Computed values

compound	symmetry	case	theory	remark	result	measured
tungsten titanium silicide WTiSi₂	P2₁/m	-	PBEsol+DMFT	-	electronic specific-heat coefficient γ 4.612 mJ/(mol K²)	-
Ti-Zn-Co compound Ti₃ZnCo₂	P4/mmm	-	PBEsol+DMFT	-	electronic specific-heat coefficient γ 20.166 mJ/(mol K²)	-
Mg-Pd-Ga compound Mg₃Pd₂Ga	P4/mmm	-	r2SCAN meta-GGA	-	energy above the convex hull 59 meV per atom; cohesive energy Ec 3.24 eV atom⁻¹; Fermi-level density of states 0.30 per eV per atom; γ_band 4.26 mJ/(mol K²); density 5.95 g/cc	-
Ba3MgMo2O9	C2	-	r²SCAN+U	-	vibrational entropy S_vib at T = 50 K 22 J/(mol K); vibrational entropy S_vib at T = 100 K 87 J/(mol K); vibrational entropy S_vib at T = 200 K 222 J/(mol K); vibrational entropy S_vib at T = 298 K 333 J/(mol K); vibrational entropy S_vib at T = 600 K 566 J/(mol K); vibrational entropy S_vib at T = 1000 K 748 J/(mol K)	-
Y-Ti-Au compound YTiAu₆	Pmm2	-	r2SCAN meta-GGA	-	energy above the convex hull 30 meV per atom; cohesive energy Ec 4.21 eV atom⁻¹; Fermi-level density of states 0.40 per eV per atom; γ_band 7.52 mJ/(mol K²); density 14.91 g/cc; ΔEf with SOC -0.558 eV atom⁻¹	-
Ni₂GeP	Pbcm	-	r2SCAN meta-GGA	-	energy above the convex hull 30 meV per atom; cohesive energy Ec 4.51 eV atom⁻¹; Fermi-level density of states 0.48 per eV per atom; γ_band 4.56 mJ/(mol K²); density 7.08 g/cc	-
MnAs₂O₆	P3̄1m	-	r²SCAN+U	-	constant-volume heat capacity at 50 K 15.3 J/(mol K); constant-volume heat capacity at 100 K 50.4 J/(mol K); constant-volume heat capacity at 200 K 113.4 J/(mol K); constant-volume heat capacity at 298 K 154.8 J/(mol K); constant-volume heat capacity at 600 K 201.6 J/(mol K); constant-volume heat capacity at 1000 K 216.0 J/(mol K)	-
strontium scandium rhodium boride SrScRh₆B₄	Pmmm	-	r2SCAN meta-GGA	-	energy above the convex hull 15 meV per atom; cohesive energy Ec 5.93 eV atom⁻¹; Fermi-level density of states 0.28 per eV per atom; γ_band 7.9 mJ/(mol K²); density 8.44 g/cc	-
Ba-Sr-Pd-Ga compound BaSrPdGa	R3m	-	r²SCAN+rVV10	-	energy above the convex hull 35 meV per atom; cohesive energy Ec 3.45 eV atom⁻¹; Fermi-level density of states 0.87 per eV per atom; γ_band 8.24 mJ/(mol K²); density 4.68 g/cc	-
L10 MnPd	P4/mmm	-	PBEsol, quasi-harmonic to first order, at constant pressure, with the electrons' part, if any	-	Cp at 300 K (PBEsol) 48.2 J/(mol K)	-
barium lanthanum boride Ba₂LaB₁₈	P4/mmm	-	r2SCAN meta-GGA	-	energy above the convex hull 0.0 meV per atom; cohesive energy Ec 6.24 eV atom⁻¹; Fermi-level density of states 0.06 per eV per atom; γ_band 2.9 mJ/(mol K²); density 4.47 g/cc	-
γ-Ge3N4	Fd-3m	-	r²SCAN, harmonic	-	r2SCAN ratio of the top to the bottom of the first phonon gap (1 if gapless) 1.01; ZPVE (r²SCAN) 86.2 meV per atom; vibrational contribution to the entropy at 298 K using the r²SCAN functional 93.1 J/(mol K)	Ge3N4 (phase not stated): standard entropy 167 J/(mol K) (298 K)
Ca-Y-Co compound CaYCo₄	F4̄3m	-	r2SCAN meta-GGA	-	energy above the convex hull 141 meV per atom; cohesive energy Ec 4.14 eV atom⁻¹; Fermi-level density of states 1.23 per eV per atom; γ_band 17.40 mJ/(mol K²); density 6.52 g/cc	-
Ba-Co-Ga compound BaCo₆Ga₁₂	R3̄m	-	r2SCAN meta-GGA	-	energy above the convex hull 92 meV per atom; cohesive energy Ec 3.58 eV atom⁻¹; Fermi-level density of states 0.47 per eV per atom; γ_band 21.1 mJ/(mol K²); density 7.50 g/cc	-
1T-TaSe2	P-3m1	-	r²SCAN+rVV10	-	energy above the convex hull 28 meV per atom; cohesive energy Ec 5.49 eV atom⁻¹; Fermi-level density of states 0.53 per eV per atom; γ_band 3.72 mJ/(mol K²); density 8.49 g/cc; ΔEf with SOC -0.906 eV atom⁻¹	density 8.569 g/cm³ (1T); TaSe2 (P63/mmc): Sommerfeld coefficient 4.5 mJ/(mol K²) (with the Fermi surface partly gapped by charge-density waves, from the heat capacity)
palladium niobium oxide PdNb₂O₆	C2/c	-	r2SCAN meta-GGA	-	constant-volume heat capacity at 50 K 23.4 J/(mol K); constant-volume heat capacity at 100 K 67.5 J/(mol K); constant-volume heat capacity at 200 K 135.0 J/(mol K); constant-volume heat capacity at 298 K 170.1 J/(mol K); constant-volume heat capacity at 600 K 207.0 J/(mol K); constant-volume heat capacity at 1000 K 217.8 J/(mol K)	-
a-GeSbTe (atomic ratio Ge:Sb:Te = 34:31:35)	-	-	r²SCAN+rVV10	a learned potential made the glass	vibrational entropy at 300 K 5.45 k_B per atom; vibrational zero-point energy 21.4 meV per atom	-
Fe₅B₂P	I4/mcm	-	r2SCAN meta-GGA	-	energy above the convex hull 0.0 meV per atom; cohesive energy Ec 5.18 eV atom⁻¹; Fermi-level density of states 0.57 per eV per atom; γ_band 10.80 mJ/(mol K²); density 7.11 g/cc	-
Cs3Cd2PuBr9	P-3m1	-	r²SCAN+rVV10	-	energy above the convex hull 55 meV per atom; cohesive energy Ec 3.11 eV atom⁻¹; Fermi-level density of states 0.28 per eV per atom; γ_band 9.8 mJ/(mol K²); density 4.90 g/cc; ΔEf with SOC -1.625 eV atom⁻¹	-
Zr3Co8Pt	R3m	-	r2SCAN meta-GGA	-	energy above the convex hull 68 meV per atom; cohesive energy Ec 5.34 eV atom⁻¹; Fermi-level density of states 0.79 per eV per atom; γ_band 22.4 mJ/(mol K²); density 9.59 g/cc; ΔEf with SOC -0.289 eV atom⁻¹	-
YRu₂GeSi	-	thin film exposing the (100) face, thickness ≈ 8 Å	PBEsol+DMFT	-	electronic specific-heat coefficient γ 7.125 mJ/(mol K²)	-
hafnium vanadium nitride Hf₂VN₄	P6₃/mmc	-	PET-OMat, harmonic, on a structure that the potential relaxed and DFT didn't	-	MLIP ratio of the top to the bottom of the first phonon gap (1 if gapless) 1; zero-point energy from a machine-learned potential 65.8 meV per atom; vibrational contribution to the entropy at T = 298 K (ML potential) 147.0 J/(mol K)	-
calcium platinum boride CaPt₅B₂	Immm	-	r2SCAN meta-GGA	-	energy above the convex hull 102 meV per atom; cohesive energy Ec 5.92 eV atom⁻¹; Fermi-level density of states 0.29 per eV per atom; γ_band 5.44 mJ/(mol K²); density 14.71 g/cc; ΔEf with SOC -0.529 eV atom⁻¹	-
Ir-Fe-Al compound Ir₂FeAl	P4/mmm	-	r2SCAN meta-GGA	-	energy above the convex hull 0.0 meV per atom; cohesive energy Ec 6.26 eV atom⁻¹; Fermi-level density of states 0.36 per eV per atom; γ_band 3.44 mJ/(mol K²); density 14.45 g/cc; ΔEf with SOC -0.613 eV atom⁻¹	-